{"formula": "Rb3CuTiS4", "sg": "C2", "xc": "DFT-LDA", "net spin moment [μ_B/atom]": 0.00}
{"formula": "Na4Br3F", "sg": "Pm-3m", "xc": "GGA-PBE", "Debye temperature from elastic constants [K]": 235.6}
{"formula": "CaPt2Ge", "sg": "P63/mmc", "xc": "r²SCAN+rVV10", "ρ [g/cm^3]": 10.84, "energy above the lowest-energy combination of other phases [meV/atom]": 132, "cohesive energy [eV/atom]": 5.38, "DOS(E_F) [per eV per atom]": 0.46}
{"formula": "AlCu", "sg": "P6_3/mmc", "xc": "r²SCAN", "bulk modulus K [GPa]": 127}
{"formula": "Ho9Ti6TaO28", "sg": "P1", "xc": "HSE", "remark": "4f levels left out", "calculated bandgap [eV]": 4.79}
{"formula": "rock-salt HfN", "sg": "Fm-3m", "case": "under 5 GPa", "xc": "DFT-LDA", "volume per atom [Å3/atom]": 10.9, "expt.": "HfN (Fm-3m) at ambient pressure: volume = 11.53 Å³/atom (diffraction)"}
{"formula": "LiNbO3-type ZnTiO3", "xc": "r²SCAN", "max. k_t² [%]": 11.0, "maximum longitudinal piezoelectric strain coefficient [pC/N]": 20.0, "maximum longitudinal piezoelectric constant e_33 [C/m²]": 3.13, "maximum e31,f [C/m²]": 3.00, "maximum piezoelectric voltage constant g_33 [mV m/N]": 53.3, "max. harvester FoM e31,f²/ε [GPa]": 24.0}
{"formula": "KFe3VO7", "sg": "P3", "xc": "r²SCAN", "calculated bandgap [eV]": 0.00}